DFT results

[r2SCAN] rhombohedral ordered Ge0.625Si0.375 in No. 160, +2.4% axial strain along [11-20] at fixed cross-section (remark: without LO-TO splitting): highest optical phonon frequency at Γ = 404 cm^-1
[r2SCAN+D3(BJ)] α-V2O5 in No. 59 (remark: without LO-TO splitting): highest optical phonon frequency at Γ = 1047 cm^-1 [experimental value: highest zone-centre phonon = 992 cm⁻¹ (Raman spectroscopy)]
[PBEsol] monoclinic ordered Y2In0.5Ga0.5N3 in No. 10 (remark: without LO-TO splitting): highest optical phonon frequency at Γ = 582 cm^-1
[PET-MAD-S 1.6 (machine-learned potential)] triclinic Zr3CuAu2Ga3Sn3 in No. 2 (remark: without LO-TO splitting): highest optical phonon frequency at Γ = 227 cm^-1
[r2SCAN+rVV10] Pt2SnS6 in C2/m (remark: without LO-TO splitting): highest optical phonon frequency at Γ = 356 cm^-1
[r2SCAN] orthorhombic CuCo3Sn2S8 in No. 44 (remark: without LO-TO splitting): highest optical phonon frequency at Γ = 398 cm^-1
[r2SCAN] monoclinic Pb7Sn3 in No. 12 (remark: without LO-TO splitting): highest optical phonon frequency at Γ = 74 cm^-1
[r2SCAN+U] Li6FeCl8 in I4/mmm (remark: without LO-TO splitting): highest optical phonon frequency at Γ = 399 cm^-1
[PBEsol] monoclinic NiNb in No. 11, constrained to the NiHf lattice (remark: without LO-TO splitting): highest optical phonon frequency at Γ = 233 cm^-1
[r2SCAN] tetragonal La3WN5 in No. 140 (remark: has imaginary modes; without LO-TO splitting): highest optical phonon frequency at Γ = 946 cm^-1
[SevenNet-0 (machine-learned potential)] cubic MnCo in No. 221 (remark: without LO-TO splitting): highest optical phonon frequency at Γ = 250 cm^-1
[PBEsol] Cs3RbAu2As2 in Pm, on the lattice of Cs3RbAu2Sb2 (remark: without LO-TO splitting): highest optical phonon frequency at Γ = 194 cm^-1
[SevenNet-0 (machine-learned potential)] rhombohedral CuGePSe in No. 160 (remark: without LO-TO splitting): highest optical phonon frequency at Γ = 283 cm^-1
[PET-OMat-S+D3(BJ) (machine-learned potential)] orthorhombic CTe2 in No. 60, at a pressure of 1.5 GPa (remark: without LO-TO splitting): highest optical phonon frequency at Γ = 1020 cm^-1
[PBEsol] cubic VW in No. 227 (remark: without LO-TO splitting): highest optical phonon frequency at Γ = 292 cm^-1
[HSE06] Ca2HgPb in Fm-3m (remark: without LO-TO splitting): highest optical phonon frequency at Γ = 162 cm^-1
[rVV10] Sn2SiS2Se4 in P3m1, at 3 GPa (remark: without LO-TO splitting): highest optical phonon frequency at Γ = 423 cm^-1
[SevenNet-0 (machine-learned potential)] La6As3P in Cm, +1% uniaxial strain along [100] (remark: without LO-TO splitting): highest optical phonon frequency at Γ = 222 cm^-1
[r2SCAN] C11b Cr2Al in No. 139, uniaxial strain ε = +2% along [100] (remark: without LO-TO splitting): highest optical phonon frequency at Γ = 398 cm^-1
[r2SCAN] monoclinic Sn3GeO5 in No. 4 (remark: without LO-TO splitting): highest optical phonon frequency at Γ = 757 cm^-1
[r2SCAN] tetragonal CuGa3Sb2Se2 in No. 115 (remark: without LO-TO splitting): highest optical phonon frequency at Γ = 244 cm^-1
[r2SCAN] monoclinic ordered SrCd2Al0.5In0.5Si in No. 5 (remark: without LO-TO splitting): highest optical phonon frequency at Γ = 311 cm^-1
[Stillinger-Weber (force field)] Cd3ZnS2Te2 in R3m (remark: without LO-TO splitting): highest optical phonon frequency at Γ = 409 cm^-1
[HSE12s] tetragonal ordered Sr0.75Ca0.25H2 in No. 139 (remark: without LO-TO splitting): highest optical phonon frequency at Γ = 1068 cm^-1
[PBEsol] rhombohedral GaMg2Ge in No. 160 (remark: without LO-TO splitting): highest optical phonon frequency at Γ = 251 cm^-1
[r2SCAN+D3(BJ)] trigonal NbTiPtSe6 in No. 156 (remark: without LO-TO splitting): highest optical phonon frequency at Γ = 310 cm^-1
[MACE-MPA-0 (machine-learned potential)] Mn5Te4 in I4/m (remark: without LO-TO splitting): highest optical phonon frequency at Γ = 202 cm^-1
[r2SCANh] trigonal Ca5Ge4Te9 in No. 164 (remark: without LO-TO splitting): highest optical phonon frequency at Γ = 229 cm^-1
[GFN1-xTB (tight binding)] orthorhombic ordered PbSe0.5Te0.5 in No. 25, uniaxial strain ε = +0.8% along [010] (remark: without LO-TO splitting): highest optical phonon frequency at Γ = 140 cm^-1
[PBEsol] CaNiPdSi2 in I-4m2 (remark: without LO-TO splitting): highest optical phonon frequency at Γ = 389 cm^-1
[r2SCAN] hexagonal TiGe2 in No. 180 (remark: without LO-TO splitting): highest optical phonon frequency at Γ = 277 cm^-1
[r2SCAN+rVV10] rhombohedral Tb7PtI12 in No. 148 (remark: has imaginary modes; without LO-TO splitting): highest optical phonon frequency at Γ = 173 cm^-1